{"compound": "Ba₂PtCu", "space_group": "R3m", "method": "r2SCAN+rVV10", "average volume per atom [A^3/atom]": 35.9}
{"compound": "BaSc₂O₄", "space_group": "Fd3̄m", "experiment": "BaSc2O4 (C2/c): volume 14.05 Å³/atom (diffraction)", "method": "r²SCAN", "average volume per atom [A^3/atom]": 15.0}
{"compound": "RaSnWO₆", "space_group": "Pnma", "method": "r²SCAN", "average volume per atom [A^3/atom]": 17.0}
{"compound": "YNiSb0.486Bi0.514", "space_group": "F-43m", "system": "random alloy", "method": "r²SCAN", "average volume per atom [A^3/atom]": 21.8}